Calculations on tetragonal In$_{2}$PSb in P$\bar{4}$m2, #115 (at 1.5 GPa) with r²SCAN+SOC (remark: doubtful) yield a density of states within about 0.2 eV of the Fermi level of 0.363 states/eV per atom.
With DFT (LDA), we obtain for Ti3Mn2Pd in P4/mmm a density of states within about 0.2 eV of the Fermi level of 0.467 states/eV per atom.
Calculations on Ni5Si in P-62m with TPSS yield a density of states within about 0.2 eV of the Fermi level of 1.234 states/eV per atom.
With MS1, we obtain for CaMgGe2Al in I-4m2 a density of states within about 0.2 eV of the Fermi level of 0.316 states/eV per atom.
Calculations on PdCd in Pnma with DFT-PBEsol yield a density of states within about 0.2 eV of the Fermi level of 0.408 states/eV per atom.
Calculations on rhombohedral Na$_{2}$PdO$_{2}$ in R$\bar{3}$m, #166 with DFT-r2SCAN yield a density of states within about 0.2 eV of the Fermi level of 0.510 states/eV per atom.
With DFT-r2SCAN, we obtain for the (11$\bar{2}$0) facet of hexagonal Zr$_{2}$Se in P6$_{3}$/mmc, #194 (3.5 Å film) a density of states within about 0.2 eV of the Fermi level of 0.796 states/eV per atom.
With MS-B86bl, we obtain for tetragonal Hf$_{3}$FeRh$_{2}$ in P4/mmm, #123 (+2.4% biaxial strain in the (001) plane, other dimensions held) a density of states within about 0.2 eV of the Fermi level of 0.709 states/eV per atom, a spin polarisation near the Fermi level of 22.24 % and a largest spin moment on one atom of 1.424 μB.
Calculations on hexagonal PtSi in P6$_{3}$/mmc, #194 (on the lattice of PtGe) with OFR2 yield a density of states within about 0.2 eV of the Fermi level of 0.385 states/eV per atom and a mean Fermi velocity of 8.369 10⁵ m/s.
Calculations on L12 CrPt3 in Pm-3m with DFT-r2SCAN yield a density of states within about 0.2 eV of the Fermi level of 1.220 states/eV per atom, a mean Fermi velocity of 3.386 10⁵ m/s, a spin polarisation near the Fermi level of 50.63 % and a largest spin moment on one atom of 3.178 μB. Experimentally, it has an ordered moment of 2.88 μB (for Cr, polarized neutron diffraction).
With WC, we obtain for tetragonal SrIn$_{4}$ in I4/mmm, #139 a density of states within about 0.2 eV of the Fermi level of 0.252 states/eV per atom.
Calculations on monoclinic Fe$_{2}$IrRh$_{3}$Pt$_{3}$ in Cm, #8 (+1.5% biaxial strain in the (010) plane) with DFT-r2SCAN (remark: not the ground state) yield a density of states within about 0.2 eV of the Fermi level of 1.060 states/eV per atom, a spin polarisation near the Fermi level of -3.08 % and a largest spin moment on one atom of 3.325 μB.
With rMS-RPBEl, we obtain for hexagonal IrB in P6$_{3}$/mmc, #194 a density of states within about 0.2 eV of the Fermi level of 0.141 states/eV per atom.
Calculations on LaIr2 in Fd-3m with DFT-r2SCAN yield a density of states within about 0.2 eV of the Fermi level of 0.501 states/eV per atom.
Calculations on a sheet of Ti2PSe2 (two layers, parallel, Se over P) with DFT-r2SCAN yield a density of states within about 0.2 eV of the Fermi level of 0.389 states/eV per atom.
Calculations on hexagonal ZrNi$_{2}$Al in P6$_{3}$/mmc, #194 with DFT-HSE06 yield a density of states within about 0.2 eV of the Fermi level of 0.541 states/eV per atom.
Calculations on tetragonal V$_{3}$W$_{2}$Al in P4/mmm, #123 with DFT (LDA) yield a density of states within about 0.2 eV of the Fermi level of 0.771 states/eV per atom.
Calculations on trigonal Be$_{2}$PbS$_{3}$ in P$\bar{3}$m1, #164 with SCAN yield a density of states within about 0.2 eV of the Fermi level of 0.073 states/eV per atom.
Calculations on hexagonal GaB$_{2}$ in P6/mmm, #191 (on the lattice of AlB2) with DFT-HSE06 yield a density of states within about 0.2 eV of the Fermi level of 0.112 states/eV per atom.
Calculations on the (110) facet of tetragonal Sc$_{3}$Ru$_{2}$Al in P4/mmm, #123 (4.6 Å film) with r²SCAN+SOC (remark: doubtful) yield a density of states within about 0.2 eV of the Fermi level of 0.554 states/eV per atom.
With r²SCAN+SOC, we obtain for orthorhombic BaGa$_{2}$Al$_{4}$ in Cmmm, #65 a density of states within about 0.2 eV of the Fermi level of 0.279 states/eV per atom.
With DFT (LDA), we obtain for orthorhombic Hf$_{4}$InGa in Cmmm, #65 (+2.4% uniaxial strain along [010], other dimensions held) a density of states within about 0.2 eV of the Fermi level of 0.440 states/eV per atom.
With HISS, we obtain for monoclinic Ag$_{5}$Tl$_{3}$ in C2/m, #12 (remark: doubtful: the cells may differ in a second way, such as a distortion that only some of them made, so their differences needn't come from the stated change) a density of states within about 0.2 eV of the Fermi level of 0.228 states/eV per atom.
Calculations on tetragonal Mn$_{2}$Fe$_{5}$Ni in P4mm, #99 with rev-vdW-DF2 yield a density of states within about 0.2 eV of the Fermi level of 1.166 states/eV per atom, a spin polarisation near the Fermi level of 15.60 % and a largest spin moment on one atom of 2.537 μB.
Calculations on tetragonal ScTi$_{4}$In$_{5}$ in P4/mmm, #123 with r²SCAN+D3(BJ) (remark: doubtful) yield a density of states within about 0.2 eV of the Fermi level of 0.675 states/eV per atom, a spin polarisation near the Fermi level of -10.54 % and a largest spin moment on one atom of 0.519 μB.
With DFT (LDA), we obtain for rhombohedral AgIn$_{2}$ in R$\bar{3}$m, #166 a density of states within about 0.2 eV of the Fermi level of 0.383 states/eV per atom and a mean Fermi velocity of 11.53 10⁵ m/s.
With DFT-r2SCAN, we obtain for orthorhombic Zr2CuB2 in Cmmm, orthorhombic (on the lattice of Ti2CuB2) a density of states within about 0.2 eV of the Fermi level of 0.390 states/eV per atom, a Drude plasma energy (mean over directions) of 4.792 eV and a resistivity times mean free path, ρλ (mean over directions) of 11.61 10⁻¹⁶ Ω m².
Calculations on Pd in Fm-3m (-0.8% biaxial strain in the (110) plane) with DFT-r2SCAN yield a density of states within about 0.2 eV of the Fermi level of 2.136 states/eV per atom, a mean Fermi velocity of 2.938 10⁵ m/s, a Drude plasma energy (mean over directions) of 7.348 eV, a resistivity times mean free path, ρλ (mean over directions) of 4.414 10⁻¹⁶ Ω m², an energy relative to the unstrained cell of 1.198 meV/atom and a mean in-plane stress, positive in tension of -1.713 GPa. In experiments on unstrained Pd (Fm-3m), the plasma energy is 5.67 eV (from infrared Drude fit, optical).
Calculations on tetragonal Ta$_{3}$In in P4/mmm, #123 (+0.8% uniaxial strain along [001]) with DFT-HSE06 yield a density of states within about 0.2 eV of the Fermi level of 0.394 states/eV per atom and a mean Fermi velocity of 4.884 10⁵ m/s.
With DFT-HSE06, we obtain for tetragonal Zn$_{4}$NiAuGa$_{2}$ in P4/mmm, #123 (on the lattice of Zn4NiCuGa2) a density of states within about 0.2 eV of the Fermi level of 0.211 states/eV per atom.
Calculations on tetragonal Ge in I4/mmm, #139 with vdW-DF3-opt1 yield a density of states within about 0.2 eV of the Fermi level of 0.466 states/eV per atom and a mean Fermi velocity of 15.57 10⁵ m/s.
Calculations on the (010) facet of monoclinic Pd$_{5}$Zn$_{6}$ in C2/m, #12 (12.8 Å film) with SOGGA yield a density of states within about 0.2 eV of the Fermi level of 0.315 states/eV per atom.